| Formula | Space group | Method | Result | experimental value |
|---|---|---|---|---|
| Pa<sub>2</sub>RaS<sub>5</sub> | No. 140 | r2SCAN+rVV10 | J<sub>s</sub> 0.12 T; P(E<sub>F</sub>) 93 % | - |
| Os<sub>3</sub>YRb<sub>2</sub>O<sub>12</sub> | No. 166 | r2SCAN | J<sub>s</sub> 0.075 T; P(E<sub>F</sub>) 76 % | - |
| PuNaO<sub>2</sub> | No. 15 | r2SCAN+U | J<sub>s</sub> 0.97 T | - |
| Sc<sub>2</sub>CeCs<sub>3</sub>S<sub>6</sub> | No. 12 | r2SCAN+rVV10 | J<sub>s</sub> 0.035 T | - |
| CuBa<sub>2</sub>IO<sub>6</sub> | No. 139 | r2SCAN | J<sub>s</sub> 0.009 T; P(E<sub>F</sub>) -80 % | - |
| GaCuFe<sub>2</sub> | No. 139 | r2SCAN | J<sub>s</sub> 1.22 T; P(E<sub>F</sub>) -26 % | GaCuFe2 (F-43m): saturation moment per atom = 0.85 μB (polycrystal, 5 K, SQUID magnetometry at 5 T) |
| GdOs2Al2B | P4/mmm | r2SCAN | J<sub>s</sub> 0.87 T; P(E<sub>F</sub>) 14 % | - |
| AmCuFr<sub>2</sub>Br<sub>6</sub> | No. 225 | r2SCAN+rVV10 | J<sub>s</sub> 0.21 T; P(E<sub>F</sub>) 100 % | - |
| BaCe2MnS5 | I4/mcm, tetragonal | r2SCAN | J<sub>s</sub> 0.11 T | - |
| GaIrFe<sub>14</sub> | No. 65 | r2SCAN | J<sub>s</sub> 2.29 T; P(E<sub>F</sub>) -39 % | - |
| Zn<sub>2</sub>TaTi | No. 123 | r2SCAN | J<sub>s</sub> 0.16 T; P(E<sub>F</sub>) 7 % | - |
| CoMgLa<sub>2</sub> | No. 123 | r2SCAN | J<sub>s</sub> 0.11 T; P(E<sub>F</sub>) 1 % | - |
| RhY<sub>6</sub>Te<sub>5</sub> | No. 12 | r2SCAN+rVV10 | J<sub>s</sub> 0.031 T; P(E<sub>F</sub>) -59 % | - |
| FeF<sub>4</sub> (iron tetrafluoride) | No. 15 | r2SCAN+U | J<sub>s</sub> 0.00 T; energy by which FM order is favored over the best competing order -13 meV per magnetic atom | - |
| Ag<sub>2</sub>NaF<sub>4</sub> | No. 141 | r2SCAN | J<sub>s</sub> 0.11 T; P(E<sub>F</sub>) -100 % | - |
| Bi<sub>2</sub>AlY<sub>5</sub> | No. 55 | r2SCAN+rVV10 | J<sub>s</sub> 0.12 T; P(E<sub>F</sub>) -13 % | - |
| TiFe<sub>8</sub>O<sub>14</sub> | No. 146 | r2SCAN+U | J<sub>s</sub> 0.16 T; energy by which FM order is favored over the best competing order -221 meV per magnetic atom | - |
| Co2AsTe | P-6m2 | r2SCAN | J<sub>s</sub> 0.44 T; P(E<sub>F</sub>) -33 % | - |
| TlCuCr4Se8 | F-43m | r2SCAN | J<sub>s</sub> 0.46 T | - |
| ordered Ba<sub>0.2</sub>Sr<sub>0.8</sub>FeO<sub>3</sub> | No. 123 | r2SCAN+U | J<sub>s</sub> 0.80 T; P(E<sub>F</sub>) 90 % | - |
| SrZnNiO3 | Pmc21 | r2SCAN+U | J<sub>s</sub> 0.05 T; energy by which FM order is favored over the best competing order -79 meV per magnetic atom | - |
| La4Mg | I4/mmm | r2SCAN | J<sub>s</sub> 0.043 T; P(E<sub>F</sub>) 13 % | - |
| AmLi<sub>3</sub>Te<sub>3</sub> | No. 148 | r2SCAN+rVV10 | J<sub>s</sub> 0.35 T; P(E<sub>F</sub>) 100 % | - |
| HfCo8Zn3 | P3m1 | r2SCAN | J<sub>s</sub> 0.97 T; P(E<sub>F</sub>) -60 % | - |